[experimental] LiZr2(PO4)3 (α, Nasicon type, R-3c, hexagonal axes, Z = 6, 673 K, neutron powder diffraction): cell volume V = 1510 Å³, or 13.98 Å³ per atom
[experimental] Li2C2O3N10H8 (P-1, 50 atoms per cell, 100 K, diffraction): cell volume V = 468.3 Å³, or 9.37 Å³ per atom
[experimental] CaSO4 (Cmcm, Z = 4, diffraction): cell volume V = 305.5 Å³, or 12.73 Å³ per atom
[experimental] CoGe (cubic B20 (FeSi type), P213, 8 atoms per cell, 300 K, powder x-ray diffraction): cell volume V = 99.85 Å³, or 12.48 Å³ per atom